[DFT-LDA] Ga6AlAsSb6 (No. 44), ε_[100] = +1%, uniaxial (remark: doubtful: the gap is so narrow that the bands may be crossed or inverted): theoretical E_gap = 0.03 eV
[r2SCAN+U] Cu5V2O10 (No. 14): theoretical E_gap = 0.79 eV; vs observed: Cu5V2O10 (P21/c): band gap 2.03 eV (film, spectroscopic ellipsometry)
[G0W0 with spin-orbit coupling] Tl2HgSiS4 (No. 121): theoretical E_gap = 1.98 eV
[vdW-DF3-opt2] Ti2NiPtGe2 (P-4m2): theoretical E_gap = 0.33 eV